Calculated properties

Task: estimate the DFT-HSE06 result for a (100) slab of orthorhombic La4Bi2S9 (#62) (terminated by a half layer of S over S, La, BiS, Bi, S, S, S, S, La, La, La, S, S, S, S, La, La, La, S, S, S, S, Bi, BiS, La, S, 2 S and S, from the bulk band edges).
Answer: surface ionization energy 6.09 eV

Q: What does DFT-r2SCAN give for a (101) slab of tetragonal YNbO4 (#88) (terminated by YO over O, O, Nb, O, O, Nb, O, O, YO and O, from the bulk band edges)?
A: The surface ionization energy is 5.81 eV.

Q: What does DFT-HSE06 give for a (110) slab of orthorhombic BaBiO2I (#63) (terminated by Ba over I, from the bulk band edges)?
A: The surface ionization energy is 5.00 eV.

Task: estimate the HSE03 result for a (11-20) slab of rhombohedral Pb4SnS4Te (#160) (4.2 Å thick).
Answer: surface ionization energy 4.81 eV

Q: What does r²SCAN+rVV10 give for a (010) slab of triclinic C18H20CuN4O6 (#2) (terminated by H over O (out of COH), N, H, C, CH (out of COH), CH, C and C, from the bulk band edges)?
A: The surface ionization energy is 4.86 eV.

Task: estimate the DFT-HSE06 result for the (101) surface of Sr3SiO5 (P4/ncc) (ending in half a plane of O over O, from the bulk band edges).
Answer: surface ionization energy 5.78 eV

Q: What does r²SCAN+rVV10 give for a (11-20) slab of rhombohedral ordered Mg0.5Hg0.5Te (#160)?
A: The surface ionization energy is 5.51 eV.

Q: What does DFT-HSE06 give for a (001) slab of monoclinic Zn2MoO4(TeO3) (#4) (terminated by Te over O, from the bulk band edges)?
A: The surface ionization energy is 7.68 eV.

Q: What does DFT-r2SCAN give for a (100) slab of monoclinic FeCr2Se4 (#12) (terminated by Cr over Se, from the bulk band edges)?
A: The surface ionization energy is 6.04 eV.

Task: estimate the r²SCAN+U result for the (01-1) surface of Hf2MoO6 (P-1) (ending in O over O and Hf2MoO2, from the bulk band edges).
Answer: surface ionization energy 6.36 eV

Task: estimate the DFT-HSE06 result for a (001) slab of monoclinic CoP2 (#14) (terminated by P over P and Co, from the bulk band edges).
Answer: surface ionization energy 5.58 eV

Q: What does DFT-r2SCAN give for a (11-20) slab of hexagonal Ca2AgAuAs2 (#187) (6.6 Å thick)?
A: The surface ionization energy is 4.44 eV.

Task: estimate the r²SCAN+rVV10 result for a (100) slab of orthorhombic TaSeS (#62).
Answer: surface ionization energy 5.85 eV

Task: estimate the DFT-r2SCAN result for a (010) slab of orthorhombic MgB2C2 (#58) (terminated by a half layer of Mg over BC, from the bulk band edges).
Answer: surface ionization energy 2.41 eV

Q: What does DFT-r2SCAN give for the (011) surface of Al2SnS4 (Cccm) (ending in 2 S over Al, from the bulk band edges)?
A: The surface ionization energy is 6.38 eV.

Task: estimate the r²SCAN+rVV10 result for a (110) slab of c-BP.
Answer: surface ionization energy 5.71 eV

Task: estimate the DFT-HSE06 result for the (10-11) surface of SrIr2P2 (P3221) (ending in P over Ir, from the bulk band edges).
Answer: surface ionization energy 4.38 eV

Task: estimate the r²SCAN+rVV10 result for a (100) slab of orthorhombic ordered Hg0.25Zn0.75Te (#31) (terminated by Te over 2 Zn, from the bulk band edges).
Answer: surface ionization energy 5.18 eV

Task: estimate the DFT-HSE06 result for the (001) surface of BaLa2Te4 (Cmcm) (ending in BaTe over Te, from the bulk band edges).
Answer: surface ionization energy 5.28 eV

Task: estimate the DFT-r2SCAN result for a (120) slab of monoclinic SrB2S4 (#14) (terminated by 2 S over SrS, from the bulk band edges).
Answer: surface ionization energy 5.61 eV

Q: What does DFT-r2SCAN give for a (130) slab of orthorhombic RbBiZnTe3 (#63)?
A: The surface ionization energy is 4.80 eV.

Q: What does DFT-r2SCAN give for a (101) slab of anatase TiO2 (#141)?
A: The surface ionization energy is 7.74 eV.
Measurements on the (101) surface of TiO2 (I41/amd) find a surface ionisation energy of 8.07 eV ((101) face, photoelectron spectroscopy).

Q: What does DFT-r2SCAN give for a (103) slab of tetragonal Sr3Sc2O6 (#139) (terminated by Sr over 2 O, from the bulk band edges)?
A: The surface ionization energy is 3.46 eV.

Task: estimate the DFT-PBEsol result for a (11-20) slab of trigonal CsKCd2P2 (#164) (8.8 Å thick).
Answer: surface ionization energy 3.62 eV

Task: estimate the DFT-r2SCAN result for a (100) slab of monoclinic Gd2SiO5.
Answer: surface ionization energy 5.57 eV

Task: estimate the DFT-HSE06 result for a (010) slab of orthorhombic ordered BaTe0.2Se0.8 (#71) (terminated by Ba5TeSe4 over Ba5TeSe4, from the bulk band edges).
Answer: surface ionization energy 4.76 eV

Q: What does DFT-r2SCAN give for a (102) slab of tetragonal Ga4GeSb2Se (#121)?
A: The surface ionization energy is 4.91 eV.

Q: What does DFT-r2SCAN give for a (0001) slab of trigonal CaBiRuO6 (#163) (terminated by a half layer of Ca over 3 O, from the bulk band edges)?
A: The surface ionization energy is 7.19 eV.

Q: What does DFT-r2SCAN give for a (001) slab of orthorhombic ScAsSe (#62) (13.6 Å thick)?
A: The surface ionization energy is 5.02 eV.

Task: estimate the DFT-r2SCAN result for a (001) slab of monoclinic Ga2Al5N7 (#12) (12.8 Å thick).
Answer: surface ionization energy 5.30 eV

Task: estimate the r²SCAN+rVV10 result for a (110) slab of cubic ordered Mg0.25Cd0.75Te (#215) (terminated by MgCdTe2 over Cd2Te2, from the bulk band edges).
Answer: surface ionization energy 5.67 eV

Q: What does HSE12s give for a (11-20) slab of hexagonal LiCl (#194) (10.6 Å thick)?
A: The surface ionization energy is 9.01 eV.